DFT (PBEsol) run on B1 LiF (remark: without LO-TO splitting) finished: top optical phonon = 315 cm-1; vs lab value: highest zone-centre phonon 305.2 cm⁻¹
DFT (PBE) run on Sc₃Ga₂AlN₆ [#8], under biaxial strain of +1.6% in the (100) plane (remark: without LO-TO splitting) finished: top optical phonon = 701 cm-1